When C10H16N4O4 (P21/c, monoclinic) is calculated with HSE06+D3(BJ), the V/N is 9.2 A^3/atom. In experiments on it, the volume is 8.65 Å³/atom (100 K, diffraction).
When MnCu2Ag (Fm-3m, cubic) is calculated with r2SCAN, the V/N is 13.9 A^3/atom.
We ran r2SCAN on antifluorite magnesium germanide (Fm-3m, cubic) ([001] axis strained uniaxially by +1%) and found that its V/N is 21.5 A^3/atom.
We ran r2SCAN on ordered Rb0.25K0.75TaO3 (P4/mmm, tetragonal) and found that its V/N is 12.8 A^3/atom.
When LiSc2BiO6 (R3, rhombohedral) (-1.5% biaxial strain parallel to (0001)) is calculated with BEEF-vdW, the V/N is 12.2 A^3/atom.
When BaAu2Zn (R-3m, rhombohedral) is calculated with r2SCAN, the V/N is 25.4 A^3/atom.
We ran LDA on lutetium nickel borocarbide (LuNi2B2C) (I4/mmm, tetragonal) ([001] axis strained uniaxially by +0.5%) and found that its V/N is 10.0 A^3/atom.
When ordered Zn0.25Cd0.75Se0.25Te0.75 (Pmm2, orthorhombic) is calculated with LDA, the V/N is 29.6 A^3/atom.
When PrPdSb (P63/mmc, hexagonal) is calculated with r2SCAN, the V/N is 24.8 A^3/atom.
We ran r2SCAN on KCN5O3 (P2/c) and found that its V/N is 13.2 A^3/atom.
When LaPtNiAl (R3m) is calculated with r2SCAN+rVV10, the V/N is 19.6 A^3/atom.
When MnCoZn4 (P4/mmm, tetragonal) is calculated with HSE06 (remark: doubtful), the V/N is 14.4 A^3/atom.
When Mn2FeNiGe2 (P21/m, monoclinic) is calculated with r2SCAN, the V/N is 13.3 A^3/atom.
When Rh2In3 (I4/mmm, tetragonal) is calculated with r2SCAN+rVV10, the V/N is 17.6 A^3/atom.
We ran r2SCAN on Cu3TiS4 (P-43m, cubic) and found that its V/N is 20.2 A^3/atom.
When SmCoGe (Pnma, orthorhombic) is calculated with PBEsol, the V/N is 17.1 A^3/atom.
We ran r2SCAN on Y2GaGe (Amm2) and found that its V/N is 23.2 A^3/atom.
When SnF2·H2O (Cm) is calculated with r2SCAN+rVV10, the V/N is 12.9 A^3/atom.
When La5Pd2Ge2 (Cmce, orthorhombic) is calculated with r2SCAN, the V/N is 27.8 A^3/atom.
When cadmium tetraphosphide (CdP4) (P21/c, monoclinic) is calculated with revPBE, the V/N is 21.7 A^3/atom. As measured, it has a volume of 20.67 Å³/atom (diffraction).
When Ba2AgAs (Fm-3m, cubic) is calculated with r2SCAN+rVV10, the V/N is 31.6 A^3/atom.
When Ba4P2O (Cmce) is calculated with HISS+SOC, the V/N is 31.5 A^3/atom.
We ran HSE06 on Ca2NiGa3Al4 (P-4m2, tetragonal) and found that its V/N is 19.1 A^3/atom.
When LuGaO3 (P63/mmc, hexagonal) is calculated with SevenNet-l3i5 (machine-learned potential), the V/N is 12.1 A^3/atom.
We ran r2SCAN on Pr3Nd2Pt2Bi (I-42m, tetragonal) and found that its V/N is 29.1 A^3/atom.
When ScNi2Si2 (I4/mmm, tetragonal) is calculated with PBEsol, the V/N is 13.5 A^3/atom.
We ran r2SCAN on Ba2PtCuSb2 (Amm2, orthorhombic) and found that its V/N is 29.7 A^3/atom.
We ran r2SCAN on Na3Bi2InS6 (C2/m, monoclinic) and found that its V/N is 23.0 A^3/atom.
We ran r2SCAN+rVV10 on KTlZn2Cl8 (C2/m) and found that its V/N is 26.7 A^3/atom.
When Tl2Cu2SnS4 (Ibam, orthorhombic) is calculated with revPBE+D3 (remark: D3 may have made this false), the V/N is 23.7 A^3/atom. Experiment gives it a volume of 22.58 Å³/atom (175 K, diffraction).
When Y3Pd20Si6 (Fm-3m, cubic) is calculated with r2SCAN, the V/N is 15.7 A^3/atom.
When BaInSnH (P3m1, trigonal) is calculated with SevenNet-l3i5 (machine-learned potential), the V/N is 27.6 A^3/atom.